Calculated properties

At the r²SCAN+rVV10 shifted to the HSE06 gap level, monoclinic Halon 1301 (CBrF3) (P21/c) shows a n(0) of 1.53, a high-frequency dielectric constant of 2.35, an index of refraction at 589 nm of 1.55, a long-wavelength Δn of 0.094, an optical birefringence at 589 nm of 0.101 and a νd of 57.
Experimentally, Sr(NO3)2 (Pa-3) has an electronic permittivity of 2.46. Experimentally, Sr(NO3)2 (Pa-3) has a refractive index of 1.587 (powder, at 589 nm, grain immersion). According to r²SCAN shifted to the HSE06 gap, orthorhombic strontium nitrate (Sr(NO3)2) (Fdd2) has a n(0) of 1.62, a high-frequency dielectric constant of 2.64, an index of refraction at 589 nm of 1.65, a long-wavelength Δn of 0.193, an optical birefringence at 589 nm of 0.206 and a νd of 40.
According to r²SCAN+rVV10 shifted to the HSE06 gap, trigonal TlCdAsCl6 (P312) has a n(0) of 2.04, a high-frequency dielectric constant of 4.15, an index of refraction at 589 nm of 2.13, a long-wavelength Δn of 0.013, an optical birefringence at 589 nm of 0.017 and a νd of 15.
At the r²SCAN+U+rVV10 shifted to the HSE06 gap level, HgTi2I6 (C2/m) shows a n(0) of 2.27, a high-frequency dielectric constant of 5.14, an index of refraction at 589 nm of 2.72, a long-wavelength Δn of 0.193, an optical birefringence at 589 nm of 0.395 and a threshold energy for direct absorption of 1 per micrometer of 1.87 eV.
At the r²SCAN shifted to the HSE06 gap level, rhombohedral Rb2YIO6 (R-3m) shows a n(0) of 1.77, a high-frequency dielectric constant of 3.14, an index of refraction at 589 nm of 1.80, a long-wavelength Δn of 0.034, an optical birefringence at 589 nm of 0.037 and a νd of 44.
According to r²SCAN+U shifted to the HSE06 gap, mangangordonite (MnAl2(PO4)2(OH)2·8H2O) has a n(0) of 1.54, a high-frequency dielectric constant of 2.38, an index of refraction at 589 nm of 1.55, a long-wavelength Δn of 0.019, an optical birefringence at 589 nm of 0.020 and a νd of 85.
At the r²SCAN shifted to the HSE06 gap level, monoclinic Y2CdF8 (yttrium cadmium fluoride) (C2/m) shows a n(0) of 1.58, a high-frequency dielectric constant of 2.50, an index of refraction at 589 nm of 1.59, a long-wavelength Δn of 0.032, an optical birefringence at 589 nm of 0.033 and a νd of 90.
At the r²SCAN+rVV10 shifted to the HSE06 gap level, orthorhombic BiInS3 (bismuth indium sulfide) (Pnma) shows a n(0) of 2.96, a high-frequency dielectric constant of 8.79, an index of refraction at 589 nm of 3.31, a long-wavelength Δn of 0.182, an optical birefringence at 589 nm of 0.251 and a threshold energy for direct absorption of 1 per micrometer of 2.52 eV.
At the r²SCAN+U shifted to the HSE06 gap level, trigonal Cs3TlCo2F8 (cesium thallium cobalt fluoride) (P-3m1) shows a n(0) of 1.55, a high-frequency dielectric constant of 2.42, an index of refraction at 589 nm of 1.57, a long-wavelength Δn of 0.009, an optical birefringence at 589 nm of 0.008 and a νd of 45.
At the r²SCAN+rVV10 shifted to the HSE06 gap level, monoclinic Rb2CeBr8 (rubidium cerium bromide) (C2/m) shows a n(0) of 1.88, a high-frequency dielectric constant of 3.53, an index of refraction at 589 nm of 2.03, a long-wavelength Δn of 0.422, an optical birefringence at 589 nm of 0.528 and a threshold energy for direct absorption of 1 per micrometer of 2.38 eV.
According to r²SCAN+rVV10 shifted to the HSE06 gap, hexagonal YAuS2 (yttrium gold sulfide) (P63/mmc) has a n(0) of 2.34, a high-frequency dielectric constant of 5.50, an index of refraction at 589 nm of 2.48, a long-wavelength Δn of 0.315, an optical birefringence at 589 nm of 0.366 and a νd of 13.
According to r²SCAN shifted to the HSE06 gap, monoclinic K3VO2(SO4)2 (P21) has a n(0) of 1.61, a high-frequency dielectric constant of 2.59, an index of refraction at 589 nm of 1.63, a long-wavelength Δn of 0.075, an optical birefringence at 589 nm of 0.082 and a νd of 40.
At the r²SCAN shifted to the HSE06 gap level, orthorhombic La2OS2 (Cmc21) shows a n(0) of 2.34, a high-frequency dielectric constant of 5.49, an index of refraction at 589 nm of 2.46, a long-wavelength Δn of 0.052, an optical birefringence at 589 nm of 0.051 and a νd of 16.
According to r²SCAN shifted to the HSE06 gap, monoclinic Cs2Sb2OF10 (P2/c) has a n(0) of 1.48, a high-frequency dielectric constant of 2.19, an index of refraction at 589 nm of 1.49, a long-wavelength Δn of 0.015, an optical birefringence at 589 nm of 0.016 and a νd of 78.
At the r²SCAN+rVV10 shifted to the HSE06 gap level, rhombohedral Li3Tl3CdCl8 (lithium thallium cadmium chloride) (R-3m) shows a n(0) of 1.95, a high-frequency dielectric constant of 3.79, an index of refraction at 589 nm of 2.01, a long-wavelength Δn of 0.071, an optical birefringence at 589 nm of 0.077 and a νd of 22.
According to r²SCAN+rVV10 shifted to the HSE06 gap, tetragonal Sr2TeSe (P4/mmm) has a n(0) of 2.26, a high-frequency dielectric constant of 5.10, an index of refraction at 589 nm of 2.40, a long-wavelength Δn of 0.006, an optical birefringence at 589 nm of 0.011 and a threshold energy for direct absorption of 1 per micrometer of 3.33 eV.
At the r²SCAN+rVV10 shifted to the HSE06 gap level, triclinic C5H14AsF3O2P2 (P-1) shows a n(0) of 1.63, a high-frequency dielectric constant of 2.66, an index of refraction at 589 nm of 1.65, a long-wavelength Δn of 0.037, an optical birefringence at 589 nm of 0.040 and a νd of 53.
At the r²SCAN+rVV10 shifted to the HSE06 gap level, monoclinic Ba4AsH5 (C2/m) shows a n(0) of 2.25, a high-frequency dielectric constant of 5.07, an index of refraction at 589 nm of 2.59, a long-wavelength Δn of 0.058, an optical birefringence at 589 nm of 0.164 and a threshold energy for direct absorption of 1 per micrometer of 2.26 eV.
According to r²SCAN+rVV10 shifted to the HSE06 gap, Ba2MnZrSe5 (Cmc21) has a n(0) of 2.64, a high-frequency dielectric constant of 6.99, an index of refraction at 589 nm of 3.07, a long-wavelength Δn of 0.192, an optical birefringence at 589 nm of 0.353 and a threshold energy for direct absorption of 1 per micrometer of 1.63 eV.
According to r²SCAN shifted to the HSE06 gap, monoclinic RbIn5S8 (rubidium indium sulfide) (C2/m) has a n(0) of 2.50, a high-frequency dielectric constant of 6.23, an index of refraction at 589 nm of 2.69, a long-wavelength Δn of 0.038, an optical birefringence at 589 nm of 0.059 and a threshold energy for direct absorption of 1 per micrometer of 2.70 eV.
According to r²SCAN+rVV10 shifted to the HSE06 gap, monoclinic C6H16Cl4N2Pb (P21/c) has a n(0) of 1.74, a high-frequency dielectric constant of 3.03, an index of refraction at 589 nm of 1.78, a long-wavelength Δn of 0.037, an optical birefringence at 589 nm of 0.046 and a νd of 26.
At the r²SCAN shifted to the HSE06 gap level, triclinic K2In2B2P4O16(OH)2 (P-1) shows a n(0) of 1.59, a high-frequency dielectric constant of 2.54, an index of refraction at 589 nm of 1.60, a long-wavelength Δn of 0.015, an optical birefringence at 589 nm of 0.015 and a νd of 79.
According to r²SCAN shifted to the HSE06 gap, rhombohedral Na3Ag5Cl8 (sodium silver chloride) (R-3m) has a n(0) of 1.86, a high-frequency dielectric constant of 3.48, an index of refraction at 589 nm of 1.90, a long-wavelength Δn of 0.005, an optical birefringence at 589 nm of 0.006 and a νd of 33.
At the r²SCAN+U shifted to the HSE06 gap level, monoclinic K3Mn(AsO4)2 (C2/m) shows a n(0) of 1.76, a high-frequency dielectric constant of 3.08, an index of refraction at 589 nm of 1.80, a long-wavelength Δn of 0.078, an optical birefringence at 589 nm of 0.106 and a νd of 23.
According to r²SCAN+U shifted to the HSE06 gap, monoclinic Sr2ZrVO6 (strontium zirconium vanadium oxide) (P21/c) has a n(0) of 2.16, a high-frequency dielectric constant of 4.67, an index of refraction at 589 nm of 2.30, a long-wavelength Δn of 0.018, an optical birefringence at 589 nm of 0.055 and a threshold energy for direct absorption of 1 per micrometer of 2.66 eV.
At the r²SCAN+U shifted to the HSE06 gap level, monoclinic PbZnCo2F8 (lead zinc cobalt fluoride) (P2/m) shows a n(0) of 1.62, a high-frequency dielectric constant of 2.62, an index of refraction at 589 nm of 1.64, a long-wavelength Δn of 0.033, an optical birefringence at 589 nm of 0.034 and a νd of 46.
At the r²SCAN+U shifted to the HSE06 gap level, LiInVCl6 (P-31c) shows a n(0) of 1.85, a high-frequency dielectric constant of 3.41, an index of refraction at 589 nm of 1.90, a long-wavelength Δn of 0.057, an optical birefringence at 589 nm of 0.083 and a νd of 18.
At the r²SCAN+rVV10 shifted to the HSE06 gap level, orthorhombic Ca3PbSe4 (calcium lead selenide) (Cmmm) shows a n(0) of 2.54, a high-frequency dielectric constant of 6.46, an index of refraction at 589 nm of 2.73, a long-wavelength Δn of 0.018, an optical birefringence at 589 nm of 0.029 and a νd of 11.
At the r²SCAN+rVV10 shifted to the HSE06 gap level, Tl3Tb2HoTe6 (C2/m) shows a n(0) of 3.01, a high-frequency dielectric constant of 9.08, an index of refraction at 589 nm of 3.52, a long-wavelength Δn of 0.069, an optical birefringence at 589 nm of 0.067 and a threshold energy for direct absorption of 1 per micrometer of 2.33 eV.
At the r²SCAN+rVV10 shifted to the HSE06 gap level, monoclinic Cs2GaNpBr6 (cesium gallium neptunium bromide) (C2/m) shows a n(0) of 1.82, a high-frequency dielectric constant of 3.31, an index of refraction at 589 nm of 1.86, a long-wavelength Δn of 0.040, an optical birefringence at 589 nm of 0.046 and a νd of 25.
According to r²SCAN+rVV10 shifted to the HSE06 gap, rhombohedral Tl3Y3NpSe8 (thallium yttrium neptunium selenide) (R-3m) has a n(0) of 2.59, a high-frequency dielectric constant of 6.69, an index of refraction at 589 nm of 2.83, a long-wavelength Δn of 0.002, an optical birefringence at 589 nm of 0.064 and a threshold energy for direct absorption of 1 per micrometer of 2.19 eV.
According to r²SCAN shifted to the HSE06 gap, Li2AgAsO4 (I-42m) has a n(0) of 1.79, a high-frequency dielectric constant of 3.20, an index of refraction at 589 nm of 1.82, a long-wavelength Δn of 0.004, an optical birefringence at 589 nm of 0.006 and a νd of 38.